We ran r²SCAN + SOC on n-type carriers in Sr2Ti7O16 (space group R-3, #148) (remark: The electrons are so heavy that they may hop rather than move in bands, which the calculation assumes) and found that its S at carrier concentration 1e+18 cm⁻³ and T = 600 K is -862 uV/K, its S at carrier concentration 1e+19 cm⁻³ and T = 600 K is -664 uV/K, its S at carrier concentration 1e+20 cm⁻³ and T = 600 K is -465 uV/K and its S at carrier concentration 1e+21 cm⁻³ and T = 600 K is -265 uV/K.
We ran r²SCAN on Y2Pt4AuSi3 (space group P-4m2, #115) and found that its Y 4d PDOS per atom integrated over occupied states is 2.0, its occupied Y 4d band centre relative to EF is -3.07 eV, its Pt 5d PDOS per atom integrated over occupied states is 9.0, its occupied Pt 5d band centre relative to EF is -4.24 eV, its Au 5d PDOS per atom integrated over occupied states is 9.6 and its occupied Au 5d band centre relative to EF is -4.95 eV.
When Hf2Pd3Cu3 (space group R32, #155) is calculated with r²SCAN, the real relative permittivity (n² − k²) at 633 nm is 12 and the ε″(633 nm) is 27.
We ran r²SCAN+rVV10 on BaGaAlTe4 (space group P4/nbm) (at 600 K) and found that its percentage ratio of third-order to harmonic forces under classical thermal sampling is 28, its four-phonon percentage of the total scattering rate of heat-carrying phonons is 14 and its coherence contribution to lattice thermal conductivity in percent is 10.
When Zr4CN3 (space group Amm2) is calculated with r²SCAN, the room-temperature resistivity is 93 micro-ohm cm.
We ran r²SCAN + SOC on Ba2MgP2 (space group Cmc21, #36) and found that its spin splitting of the valence band is 0.00 meV, its valence-band spin-splitting coefficient α is 0.15 eV Å and its CB spin splitting is 0.00 meV.
We ran GGA-PBEsol on the UAsS(100) surface (space group P4/nmm, #129) (film thickness 7.6 Å) and found that its vacuum work function is 4.0 eV.
We ran r²SCAN on Y2FeAl4Ge2 (space group I4/mmm) and found that its formation energy is -0.6 eV atom⁻¹.
We ran DD-RSH-CAM on ZnInPS (space group R3m) (on the lattice of ZnGaPS) and found that its calculated bandgap energy is 2.2 eV.
When Rb2NaPBr6 (space group Fm-3m, #225) is calculated with r²SCAN+rVV10 shifted to the HSE06 gap, the E_onset (direct absorption, α = 10/μm) is 3.17 eV, the direct absorption coefficient at 589 nm is 0.00 per μm and the photovoltaic efficiency limit of a 0.5 μm film from direct optical transitions is 3.5 %.
When an AlSb(110) (F-43m)/BeSe(110) (F-43m) junction is calculated with r²SCAN+rVV10 with HSE06 band edges, the valence-band offset (AlSb minus BeSe) is 1.07 eV and the conduction-band offset (AlSb minus BeSe) is -0.71 eV.
When CaLaMgNbO6 (space group Cm, #8) is calculated with r²SCAN, the highest longitudinal piezoelectric constant e is 0.89 C/m², the piezoelectric coefficient d33 maximized over crystal orientation is 7.1 pC/N, the maximum shear piezoelectric charge constant is 19.6 pC/N, the magnitude of the hydrostatic piezoelectric strain constant is 1.7 pC/N, the piezoelectric voltage constant g33 maximized over crystal orientation is 16.3 mV m/N and the largest electromechanical coupling k_t² is 0.7 %.
We ran r²SCAN on SrCa2(TeO3)3 (space group P21, #4) and found that its mean Sr Bader volume is 16.5 Å^3, its mean Ca Bader volume is 12.2 Å^3, its mean Te Bader volume is 24.5 Å^3 and its mean O Bader volume is 16.8 Å^3.
When NbBr5 (space group P-1) is calculated with r²SCANh, the volume is 34 Å³ per atom. In the lab, it shows a volume of 30.28 Å³/atom (215 K, diffraction).
When TaMn2Pd9 (space group P4/mmm, #123) is calculated with r²SCAN, the modulus of elasticity in shear is 69.1 GPa, the elastic modulus is 183 GPa, the lateral contraction ratio ν is 0.33, the density is 11.5 g/cm³, the bulk modulus (K) is 176 GPa and the universal anisotropy is 1.1.
We ran r²SCAN on a V_Pt⁰ center in PtAl3 (space group Cmcm, #63) (32-atom host supercell) and found that its average outward displacement of the defect's nearest neighbors is -0.088 Å and its maximum host-atom displacement Δr_max is 0.158 Å.
When BaCo2Sb2 (space group Fmmm, #69) is calculated with HSE, the magnetic moment per atom is 0.7 μB per atom.
We ran GGA-PBEsol on Co2SiGe (space group C2/m, #12) (2/2 superlattice) and found that its N(E) within ~0.4 eV of EF is 0.653 states/eV per atom.
We ran r²SCAN on the C_O–Si_In complex in bixbyite In2O3 (space group Ia-3, #206) (remark: the host may rearrange around C_O–Si_In(+7); C_O–Si_In(+7) may not be converged; C_O–Si_In(+5) has rearranged away from the named sites; C_O–Si_In(+5) may not be converged) and found that its (7+/5+) transition level above the valence band is -0.06 eV.
We ran r²SCAN on Pt4Sn (space group I4/m) and found that its interband contribution to ε2 at 3 eV is 11 and its interband contribution to ε2 at 5 eV is 7.9.
When a V_Mg center in Mg2B24C (space group P-4n2, #118) (Wyckoff 2c, x = 0, y = 0.5, z = 0.25, in the chemical potential limit that most favors the defect) is calculated with r²SCAN with HSE06 band edges (remark: further charges may be stable), the defect formation enthalpy with the Fermi energy at midgap is -0.79 eV.
We ran r²SCAN+U+rVV10 on NiBr2 (space group R-3m, #166) and found that its vib. free energy (50 K) is 25 meV/atom, its vib. free energy (100 K) is 21 meV/atom, its vib. free energy (200 K) is -1 meV/atom, its vib. free energy (298 K) is -35 meV/atom, its vib. free energy (600 K) is -181 meV/atom and its vib. free energy (1000 K) is -434 meV/atom.
When RbI3 (space group Pnma, #62) is calculated with r²SCAN+rVV10, the Rb 4p PDOS per atom integrated over occupied states is 6.0, the occupied Rb 4p band center relative to the valence band maximum is -10.00 eV, the I 5p PDOS per atom integrated over occupied states is 5.2 and the occupied I 5p band center relative to the valence band maximum is -1.43 eV.
We ran r²SCAN+U on Fe3(SO4)4·2H2O (space group P21/c, #14) and found that its Curie–Weiss temperature is -55 K.
We ran r²SCAN on Co4PdGa5 (space group P4/mmm, #123) and found that its Vzz at the Pd nucleus is 1.67 ×10²¹ V/m², its (Vxx − Vyy)/Vzz at the Pd site is 0.00, its magnitude of the Pd quadrupole coupling constant is 26.7 MHz and its position of the highest-frequency peak in the palladium NQR spectrum is 8.01 MHz.
We ran r²SCAN on Ca2AlSn2 (space group C2/m, #12) and found that its electronic DOS at the Fermi energy is 0.30 per eV per atom.
When TiNbIn (space group P63/mmc, #194) is calculated with r²SCAN, the absorption cross section per unit volume of a small sphere in water from 400 to 700 nm is 13 μm²/μm³ and the absorption cross section per unit volume of a small sphere in water from 700 to 1350 nm is 4.3 μm²/μm³.
When VRuNiAu (space group Pmmm, #47) is calculated with PET-OMat-S (machine-learned potential), the lowest zone-center optical phonon frequency (negative if imaginary) is -60.23 cm-1.
When LaSb5O12 (space group R-3m, #166) (T/K = 600) is calculated with r²SCAN, the median heat-carrier MFP is 19 nm, the median group speed of heat-conducting phonon modes is 2.7 km/s and the median relaxation time τ of the heat carriers is 7.3 ps.
When BaMg9In3 (space group C2/m, #12) is calculated with r²SCAN, the elastic constant C44 is 35.7 GPa, the elastic constant C55 is 23.2 GPa, the elastic constant C66 is 21.4 GPa, the elastic constant C15 is -0.5 GPa, the elastic constant C25 is -2.1 GPa and the elastic constant C35 is 1.7 GPa.
When the (100) surface of YVGe (space group P4/nmm) (7.7 Å film) is calculated with LDA, the N(E) within ~0.2 eV of EF is 0.995 states/eV per atom and the largest local spin magnetic moment μ_spin is 0.000 Bohr magnetons.
When CuNiP2O7 (space group C2, #5) is calculated with r²SCAN+U and HSE06 (remark: signs depend on the cell's orientation), the piezoelectric constant d14 is 18.7 pC/N, the piezoelectric constant d16 is 0.6 pC/N, the piezoelectric constant d21 is 2.0 pC/N, the piezoelectric constant d22 is -0.7 pC/N, the piezoelectric constant d23 is -0.2 pC/N and the piezoelectric constant d25 is -1.4 pC/N.